{"compound": "CdZn3Ti2O8", "space_group": "C2", "method": "DFT (r2SCAN)", "volume [Å³ per atom]": 11.5}
{"compound": "Zr2HIBr5", "space_group": "Pm", "method": "optB86b-vdW", "volume [Å³ per atom]": 29.4}
{"compound": "Sm4Mn2FeB6", "space_group": "R-3m", "method": "DFT (r2SCAN)", "volume [Å³ per atom]": 14.9}
{"compound": "Ag5InPO6", "space_group": "P312", "method": "MACE-MPA-0 (machine-learned potential)", "volume [Å³ per atom]": 13.2}
{"compound": "W2AlN", "space_group": "P63/mmc", "method": "DFT-PBEsol", "volume [Å³ per atom]": 12.6}
{"compound": "A15 V3Ge", "space_group": "Pm-3n", "experiment": "volume 13.61 Å³/atom (diffraction)", "method": "DFT (LDA)", "volume [Å³ per atom]": 12.7}
{"compound": "δ-ammonium bromide", "experiment": "volume 10.67 Å³/atom (diffraction)", "method": "r²SCAN+rVV10", "volume [Å³ per atom]": 10.6}
{"compound": "ScRuP", "space_group": "Pnma", "method": "r²SCAN+rVV10", "volume [Å³ per atom]": 14.9}